DFT (r2SCAN) run on YPd14In (space group #123) finished: formation energy = -0.33 eV per atom
DFT (r2SCAN) run on Tl2PtCl6 (1 1 1) (space group #225), 16.8 Å thin film finished: surface energy = 0.09 J/m²
hybrid DFT (HSE06) run on C17H18O (space group #2) finished: theoretical least direct gap = 4.61 eV, theoretical band gap with spin-orbit coupling = 4.56 eV
DFT (r2SCAN) run on ScAlN2 (space group Pmc21) finished: volume = 12.1 Å³ per atom
r2SCAN+rVV10 run on SrSbS3 (space group #12) finished: mean electron effective mass = 0.16 electron masses
PBEsol on HSE06 bands+SOC run on α-SnS (space group #62), under 3 GPa pressure finished: electron mobility at 300 K (mean over directions) = 382.2 cm²/(V s), hole mobility at 300 K (mean over directions) = 197.8 cm²/(V s) [expt.: SnS (Pnma): electron mobility = 92 cm²/(V s) (single crystal, 1.7e+18 carriers per cm³, 298 K, n-type, S-deficient SnS1-x (Sn:S about 1:0.96)); SnS (Pnma) at ambient pressure: hole mobility = 90 cm²/(V s) (295 K)]
hybrid DFT (HSE06) run on Cu2InGaTe4 (space group I-42m), +0.5% biaxial strain in the (001) plane finished: theoretical band gap = 0.79 eV [expt.: Cu2InGaTe4 (alloy, I-42d): band gap = 1.27 eV (film, optical absorption)]
DFT (r2SCAN) run on BaAuZn2Si (space group #107) finished: volume = 21.4 Å³ per atom
hybrid DFT (HSE06) run on CuNiCoO4 (space group Imma) finished: theoretical least direct gap = 1.29 eV
hybrid DFT (HSE06) run on chalcopyrite CuAlSe2 (space group I-42d) finished: volume = 21.9 Å³ per atom [expt.: volume = 21.54 Å³/atom (diffraction)]
SevenNet-l3i5 (machine-learned potential) run on Sc3HfSb2C2 (space group P3m1) finished: bulk modulus = 104 GPa
DFT (r2SCAN) run on alpha-LiSiON, calculated at 600 K finished: median free path (heat carriers) = 23 nm, median speed (heat carriers) = 5.0 km/s, median lifetime (heat carriers) = 4.2 ps
DFT (r2SCAN) run on YCo(CN)6 (space group P63/mmc) finished: electrons per atom (filled shells, Y 4d) = 1.2, band centre from the valence band top (filled shells, Y 4d) = -3.36 eV, electrons per atom (filled shells, Co 3d) = 7.6, band centre from the valence band top (filled shells, Co 3d) = -1.65 eV, electrons per atom (filled shells, C 2p) = 2.4, band centre from the valence band top (filled shells, C 2p) = -2.74 eV
DFT (r2SCAN) run on Fe2NiAl3 (space group #123) finished: net magnetic moment = 0.17 μB per atom
DFT (PBEsol) run on CoNiPt2 (space group #25) finished: formation energy = -0.09 eV per atom
DFT (r2SCAN) run on Y2Zr2O7 (space group #12), calculated at 300 K finished: median free path (heat carriers) = 30 nm, median speed (heat carriers) = 3.3 km/s, median lifetime (heat carriers) = 8.0 ps
DFT (r2SCAN) run on GaN, Li–C complex (LiGa–CGa) finished: transition level above valence band (+1/0) = -0.03 eV, transition level above valence band (0/-1) = 0.85 eV
BEEF-vdW run on AgMnZrS4 (space group #74) (remark: not the ground state; doubtful: it includes the strain energy of another functional's geometry) finished: formation energy = -0.93 eV per atom
DFT (r2SCAN) run on La2Pd2O5 (space group #84), calculated at 600 K finished: lattice thermal conductivity within one 100 nm grain (a) = 2.6 W/(m K), lattice thermal conductivity within one 100 nm grain (b) = 2.6 W/(m K), lattice thermal conductivity within one 100 nm grain (c) = 3.9 W/(m K)
r2SCAN and r2SCAN+rVV10 run on Ba4BiPO (space group #107) (remark: signs depend on the cell's orientation) finished: Pockels coefficient (r33) = -5.10 pm/V, Pockels coefficient (r51) = 4.61 pm/V, Pockels coefficient (r13) = 3.61 pm/V
r2SCAN+rVV10 run on Cs2AgBr7 (space group #139) finished: energy above hull = 60 meV/atom, cohesive energy = 2.45 eV/atom, density = 4.51 g/cm³
r2SCAN+rVV10 run on F-43m GaAs(100) on P42/nmc HfO2(001) finished: work of separation = 0.490 J/m², shortest distance across = 1.99 Å, interface dipole = 0.340 eV
DFT (r2SCAN) run on CrPd4Au2 (space group #1) finished: nearest neighbours (Cr–Pd) = 2.70 Å, nearest neighbours (Pd–Au) = 2.75 Å, nearest neighbours (Pd–Pd) = 2.76 Å
DFT (r2SCAN) run on Ba4AgAuO (space group Cmcm) finished: resistivity times mean free path along worst axis = 65.1 ×10⁻¹⁶ Ω m²
hybrid DFT (HSE06) run on Ti2O(PO4)2·2H2O (space group #2) finished: theoretical band gap = 4.57 eV
hybrid DFT (HSE06) run on IrMn3Ag2 (space group Pm), -1% biaxial strain in the (001) plane (remark: doubtful) finished: volume = 16.2 Å³ per atom
r2SCAN+rVV10 run on Tl2Sc2SnS6 (space group #12) finished: theoretical least direct gap = 1.27 eV, theoretical band gap with spin-orbit coupling = 0.74 eV
r2SCAN+rVV10 with HSE06 band edges run on cubic Ge(100) on an orthorhombic Pb2OClF(010) substrate finished: valence offset (film less substrate) = 2.69 eV, conduction offset (film less substrate) = 0.0244 eV
r2SCAN+rVV10 run on K2ZnGeBr6 (space group #146) finished: field gradient Vzz (Zn) = 13.0 ×10²¹ V/m², field gradient's asymmetry (Zn) = 0.00, quadrupole coupling size (Zn) = 38.2 MHz, highest NQR line (Zn) = 11.5 MHz, field gradient Vzz (Ge) = -3.55 ×10²¹ V/m², field gradient's asymmetry (Ge) = 0.00
r2SCAN+rVV10 with HSE06 band edges run on cubic CdS(100) on a tetragonal AgIn5Se8(001) substrate finished: valence offset (film less substrate) = 0.639 eV, conduction offset (film less substrate) = 1.57 eV
r2SCAN+rVV10 run on Cs2MgSn3Se8 (space group #19) finished: field gradient Vzz (Mg) = 0.35 ×10²¹ V/m², field gradient's asymmetry (Mg) = 0.73, quadrupole coupling size (Mg) = 1.68 MHz, highest NQR line (Mg) = 0.466 MHz
r2SCAN+rVV10 run on PdGaGe2Ir2Te3 (space group #14) finished: net magnetic moment = 0.00 μB per atom